DFT results

## hexagonal CaPtSn(10-11) surface (P-62m)
r2SCAN meta-GGA results
γ_surf: 0.98 J/m2

## HfTaRu2O8 (C2/m)
HSE06 hybrid DFT results
largest local magnetic moment (spin contribution): 1.212 μB

## monoclinic CoNiTh2 (P21/m)
r2SCAN meta-GGA results
atomic volume: 21.1 Å3/atom

## stibioclaudetite (AsO3Sb), oxygen-site nitrogen, Wyckoff position 4e at (0.35, 0.64, 0.45)
HSE06 hybrid DFT results
(3+/2+) defect level above the top of the valence band: 0.52 eV
(3+/2+) defect level below the bottom of the conduction band: 3.98 eV
(2+/1+) defect level above the top of the valence band: 0.61 eV
(2+/1+) defect level below the bottom of the conduction band: 3.89 eV
(1+/0) defect level above the top of the valence band: 0.67 eV
(1+/0) defect level below the bottom of the conduction band: 3.83 eV

## monoclinic AsGePt (P21/c)
HSE06 hybrid DFT results
theoretical Eg (direct): 0.53 eV
theoretical Eg^SOC: 0.21 eV
theoretical direct band gap with SOC: 0.54 eV

## cubic ScB12(111) deposited on cubic YbHg(111)
r2SCAN+rVV10 results
work per unit area to separate the interface into two free surfaces: 3.41 J/m2
shortest interfacial contact distance: 2.41 Å
work function difference (ScB12 minus YbHg): 3.22 eV

## monoclinic Ca2CoFe3O12Sr2 (Pm)
r2SCAN+U results
net spin moment: 0.75 μ_B/atom

## tetragonal S3Sr (P-421m)
r2SCAN meta-GGA results
maximum Pockels coefficient r_max: 0.99 pm/V
largest EO figure of merit n³r: 13.4 pm/V
maximum electro-optic figure of merit n³r/ε (ε along the field): 1.05 pm/V

## β-Li3O4Ta (C2/c), uniaxial [001] strain of +2%
DFT (PBEsol) results
energy relative to the unstrained structure: 1.584 meV/atom
uniaxial stress σ (positive in tension): 2.872 GPa

## Rb3UI2Br6 (C2/m)
r2SCAN+U results
n-type DOS effective mass: 8.9 m0
conduction band effective density of states Nc at 300 K: 6.7e+20 cm⁻³
energy of the next same-spin conduction band above the lowest conduction band: 0.03 eV
separation between the spin-up and spin-down conduction band minima: 0.73 eV
hole effective mass mp*: 7.0 m0
density of states effective mass of holes: 5.7 m0

## orthorhombic Al4As5Ga (Imm2)
r2SCAN meta-GGA results
formation energy from the elements: -0.59 eV/atom

## hexagonal Re3W(11-20) surface (P-6m2)
r2SCAN meta-GGA results
γ_surf: 2.98 J/m2

## orthorhombic MgO (Ibam), 300 K
r2SCAN meta-GGA results
a-axis lattice thermal conductivity of a single 100 nm grain: 10 W m⁻¹ K⁻¹
phonon thermal conductivity in the b direction inside one 100 nm grain: 10 W m⁻¹ K⁻¹
lattice thermal conductivity along the c axis within a single 100 nm grain: 40 W m⁻¹ K⁻¹

## trigonal CsF6NaSe (P312)
r2SCAN meta-GGA results
in-plane (ab) electron effective mass: 2.1 m0
electron effective mass along c: 2.2 m0

## rhombohedral AgCl6Ta (R-3)
r2SCAN+rVV10 results
energy separation ΔE to the next valence band: 0.06 eV

## A7 P, under biaxial strain of -1% in the (0001) plane
rev-vdW-DF2 results
atomic volume: 16.0 Å3/atom
expt.: unstrained P (Cmce): volume 19.03 Å³/atom (293 K, diffraction)